First-principles data

| Formula | Symmetry | Case | Method | Remark | Result | expt. |
|---|---|---|---|---|---|---|
| NiGeO₃ | #148 | 62% unlike-species pairs, R-3 ordering | r2SCAN | not the ground state | largest spin moment on one atom 1.668 μB; energy relative to the R-3 order with 25% unlike pairs 154.4 meV/atom | - |
| Cs2AgFeCl6 | Fm-3m | (110) surface, 14.3 Å film | PBEsol | not the ground state | largest spin moment on one atom 3.773 μB | - |
| Mn₂RhSe₄ | #12 | up-up-down magnetic order | AM05 | - | largest spin moment on one atom 3.328 μB; energy relative to the parallel start -6.985 meV per Mn atom | - |
| TaCoSi | #216 | using the WCoSi cell parameters | WC | - | largest spin moment on one atom 0.000 μB | - |
| Cs₂UI₆ | #225 | - | r2SCAN | - | largest spin moment on one atom 2.237 μB | - |
| Na₂FeGeS₄ | #5 | up-up-down magnetic order | LDA | - | largest spin moment on one atom 3.148 μB; energy relative to the parallel start 1.248 meV per Fe atom | - |
| MnZn₃Te₄ | #160 | 120-degree spiral spin configuration | LDA+U | - | largest spin moment on one atom 4.314 μB; energy relative to the parallel start -9.102 meV per Mn atom | - |
| PdAg2F5 | P-1 | neutral F vacancy (site 3 of 3), 32-atom cell | r2SCAN | - | largest spin moment on one atom 0.699 μB | - |
| Cs₃KS₂ | #115 | Bi-for-S substitution, 1 out of 8 | HSE06 | doubtful | largest spin moment on one atom 0.631 μB | - |
| LiSrCrF₆ | #149 | - | PBEsol | - | largest spin moment on one atom 2.355 μB | - |
| HoOF | R-3m | - | HSE06 | - | largest spin moment on one atom 3.951 μB | - |
| CaMo₂O₄ | #74 | - | GAM | - | largest spin moment on one atom 2.176 μB | - |
| Mg₃Mn₃Se₄Te₂ | #156 | ε_biax = +2% in the (0001) plane | v2-sregTM | not the ground state | largest spin moment on one atom 4.423 μB | - |
| HfW₂TiO₈ | #44 | using the HfZr₂TiO₈ cell parameters | HSE12 | - | largest spin moment on one atom 0.864 μB | - |
| LiRuF₆ | #149 | ε_biax = +1% in the (11-20) plane | r2SCAN+D3(BJ) | - | largest spin moment on one atom 1.831 μB; energy relative to the unstrained cell 0.544 meV/atom; mean in-plane stress, positive in tension 0.730 GPa | - |
| VO₂ (vanadium dioxide) | #63 | - | HSE06 | - | largest spin moment on one atom 1.829 μB | - |
| BaLaNiSbO₆ | #8 | - | PBEsol+U | - | largest spin moment on one atom 1.734 μB | - |
| KRhF6 | R-3 | -1% biaxial strain in the (10-10) plane | r2SCAN | - | largest spin moment on one atom 1.258 μB; energy relative to the unstrained cell 0.624 meV/atom; mean in-plane stress, positive in tension -0.435 GPa | - |
| CrRhF₆ | #163 | using the CuRhF₆ cell parameters | GAM | - | largest spin moment on one atom 2.921 μB | - |
| VBiO₃(100) surface | #62 | d_slab = 11.2 Å | MS-B86bl | - | largest spin moment on one atom 1.940 μB | - |
| PuOI | #129 | sheet, 1L | rev-vdW-DF2 | - | largest spin moment on one atom 4.995 μB | - |
| HgMn₆S₇ | #119 | - | r2SCAN | - | largest spin moment on one atom 4.477 μB | - |
| LiRaFeF₆(11-20) surface | #149 | d_slab = 10.6 Å | HSE06 | - | largest spin moment on one atom 4.259 μB | - |
| CsK₂MnS₄ | #121 | - | WC | - | largest spin moment on one atom 1.718 μB | - |
| rhombohedral BiFeO3 | R3c | -1% biaxial strain in the (0001) plane | r2SCAN | - | largest spin moment on one atom 3.872 μB; energy relative to the unstrained cell 2.498 meV/atom; mean in-plane stress, positive in tension -3.267 GPa | unstrained BiFeO3 (perovskite, R3c): ordered moment = 3.7 μB (for Fe, neutron diffraction) |
| CoSr₂I₆ | #12 | - | SCAN+rVV10 | - | largest spin moment on one atom 2.544 μB | - |
| Eu2H3Cl | P-3m1 | +0.8% biaxial strain in the (0001) plane | HISS | - | largest spin moment on one atom 6.820 μB; energy relative to the unstrained cell 0.724 meV/atom; mean in-plane stress, positive in tension 0.860 GPa | - |
| CrAsS₄ | #12 | C2 starting geometry | HSE06 | - | largest spin moment on one atom 2.928 μB | - |
| SrCaMnO4 | I4mm | - | optB88-vdW | - | largest spin moment on one atom 2.407 μB | - |
| MnN₂Se₂ | #164 | ε_biax = +3% in the (0001) plane | r2SCAN+rVV10 | - | largest spin moment on one atom 3.426 μB; energy relative to the unstrained cell 7.619 meV/atom; mean in-plane stress, positive in tension 2.022 GPa | - |
| Ba3VO5 | I4/mcm | - | SCAN+rVV10 | - | largest spin moment on one atom 0.898 μB | - |
| CaMn2P2 | P21/m | - | HSE06 | doubtful: it relaxed to a cell whose proportions differ from the given one's by over 8% | largest spin moment on one atom 4.548 μB | CaMn2P2 (P-3m1): ordered moment = 4.2 μB (single crystal, for Mn, 6 K, single-crystal neutron diffraction) |